{"compound": "rhombohedral Y2(CN2)3", "space_group": "R-3c", "system": "lithium interstitial, in equilibrium with the phases into which the crystal would decompose", "method": "r²SCAN with HSE06 band edges", "remark": "further charges may be stable", "formation energy with Fermi level in mid gap [eV]": 0.10}
{"compound": "trigonal indium aluminum iridium oxide InAlIrO6", "space_group": "P-31c", "method": "r²SCAN", "gap slope with pressure [meV/GPa]": -3.4, "theoretical gap slope with log volume [eV]": 0.61, "theoretical least direct gap slope with log volume [eV]": 0.63, "log moment slope with log volume": 0.20, "hydrostatic bulk modulus [GPa]": 177}
{"compound": "tetragonal Fe-Co-Pd-Ni compound Fe4Co2PdNi", "space_group": "P4mm", "system": "at 4 GPa", "method": "LDA", "density of states within about 0.2 eV of the Fermi level [states/eV per atom]": 1.000, "spin polarisation near the Fermi level [%]": -66.07, "largest spin moment on one atom [μB]": 2.737}
{"compound": "SrSc2Pt3", "space_group": "P4/mmm", "method": "r²SCAN", "interband ε2 (3 eV)": 4.8, "interband ε2 (5 eV)": 9.9}
{"compound": "orthorhombic Mn-Pt-Ni compound Mn2Pt6Ni", "space_group": "Fmmm", "method": "PET-OMat-S (machine-learned potential)", "remark": "not the ground state", "shear modulus (Hill average) [GPa]": 69.02, "Young's modulus (Hill average) [GPa]": 181.1, "Poisson's ratio (Hill average)": 0.312, "longitudinal speed of sound in a polycrystal [km/s]": 3.862, "transverse speed of sound in a polycrystal [km/s]": 2.019, "elastic Debye temperature [K]": 275.2}
{"compound": "Al2SnO4", "space_group": "Ama2", "system": "at 600 K", "method": "r²SCAN", "frequency below which heat is carried in 100 nm grains (50%) [cm-1]": 79, "frequency below which heat is carried in 100 nm grains (90%) [cm-1]": 464}
{"compound": "amorphous Ge21Se68Te11", "method": "r²SCAN+rVV10", "remark": "a learned potential made the glass; this method failed its lab check; its conductivities tend to be low", "Allen-Feldman thermal conductivity (600 K) [W/(m K)]": 0.136}
{"compound": "dehydroxylated pyrophyllite (Al2Si4O11)", "space_group": "P-1", "system": "+1.5% biaxial strain in the (001) plane", "method": "rVV10", "volume [Å³/atom]": 14, "measured": "unstrained Al2Si4O11 (P-1): volume 13.02 Å³/atom (diffraction)"}
{"compound": "trigonal Li2SiF6", "space_group": "P321", "method": "GW (G0W0@r²SCAN)", "theoretical least direct gap [eV]": 14.35, "quasiparticle weight at valence top": 0.84, "quasiparticle weight at conduction bottom": 0.90}
{"compound": "tetragonal potassium sodium manganese fluoride K2NaMnF6", "space_group": "I4/mmm", "method": "r²SCAN+U", "Curie temperature [K]": 0.58, "mean field temperature [K]": 1.2, "Curie Weiss temperature [K]": 1.2, "magnon bandwidth [meV]": 0.60, "spin wave stiffness [meV Å²]": 0.41, "exchange stiffness [pJ/m]": 0.00}
{"compound": "monoclinic C12H10N4O2", "space_group": "C2/c", "method": "r²SCAN+rVV10", "electron density of states mass [m_e]": 6.6, "effective density of conduction states at 300 K [per cm³]": 4.3e+20, "distance to the next conduction band [eV]": 0.04, "hole mass [m_e]": 8.0, "hole density of states mass [m_e]": 11, "effective density of valence states at 300 K [per cm³]": 9.1e+20}
{"compound": "Au4H4SeS3", "space_group": "Cm", "method": "HSE06+D3(BJ)", "hole mass (harmonic mean over directions) [m_e]": 0.348, "shear modulus (Hill average) [GPa]": 6.33, "Young's modulus (Hill average) [GPa]": 17.50, "highest zone-centre vibration of the computed cell [cm⁻¹]": 2535, "Poisson's ratio (Hill average)": 0.382}
{"compound": "trigonal copper cobalt rhodium fluoride CuCoRhF6", "space_group": "P312", "system": "spins parallel", "method": "LDA+U", "largest spin moment on one atom [μB]": 2.600}
{"compound": "monoclinic C9H10BrNO", "space_group": "Cc", "method": "r²SCAN + spin-orbit coupling", "valence spin splitting [meV]": 5, "conduction spin splitting [meV]": 0.00}
{"compound": "cubic Mo-Co-Al compound MoCo2Al", "space_group": "Fm-3m", "system": "spins up-up-down-down", "method": "LDA", "density of states within about 0.4 eV of the Fermi level [states/eV per atom]": 1.252, "largest spin moment on one atom [μB]": 0.646}
{"compound": "rhombohedral ScZrSeS", "space_group": "R3m", "method": "r²SCAN", "width of hyperbolic range [eV]": 0.00, "mean interband ε2 from 800 to 2500 nm": 27}
{"compound": "trigonal HfPt4Se9Te", "space_group": "P3m1", "system": "+2.4% biaxial strain in the (0001) plane, other dimensions held", "method": "rVV10", "density of states within about 0.4 eV of the Fermi level [states/eV per atom]": 0.305, "energy relative to the unstrained cell [meV/atom]": 14.25, "mean in-plane stress, positive in tension [GPa]": 3.832}
{"compound": "monoclinic lanthanum indium oxide La3InO6", "space_group": "P2_1/c", "method": "r²SCAN", "energy of formation [eV/atom]": -3.2}
{"compound": "tetragonal magnesium copper tin telluride MgCu2SnTe4", "space_group": "I-42m", "method": "r²SCANh", "volume [Å³/atom]": 30}
{"compound": "tetragonal lead cobalt sulfide PbCoS2", "space_group": "P4/nmm", "system": "spins ferromagnetic", "method": "r²SCAN", "density of states within about 0.4 eV of the Fermi level [states/eV per atom]": 0.473, "spin polarisation near the Fermi level [%]": -34.93}
{"compound": "monoclinic barium tin sulfide BaSnS2", "space_group": "Pm", "method": "r²SCAN+rVV10", "distance to the next valence band [eV]": 1.90}
{"compound": "Mg2SeTe", "space_group": "I-42d", "method": "GGA-PBEsol", "volume [Å³/atom]": 30}
{"compound": "P42/nmc ZrO2(100) on P-4m2 InGaAs2(100) [zincblende (110)]", "method": "r²SCAN+rVV10 with HSE06 band edges", "valence offset (film less substrate) [eV]": -3.15, "conduction offset (film less substrate) [eV]": 1.98}
{"compound": "rhombohedral magnesium zirconium oxide MgZrO3", "space_group": "R-3", "method": "HSE", "volume [Å³/atom]": 12}